Reported measurements

composition & method & cell volume V [Å³] \\
\hline
YTl3 (Pm-3m, Z = 1, diffraction) & experiment & 102.5 \\
SiO2 (P43212, Z = 12, powder, 298 K, synchrotron X-ray diffraction) & experiment & 478.7 \\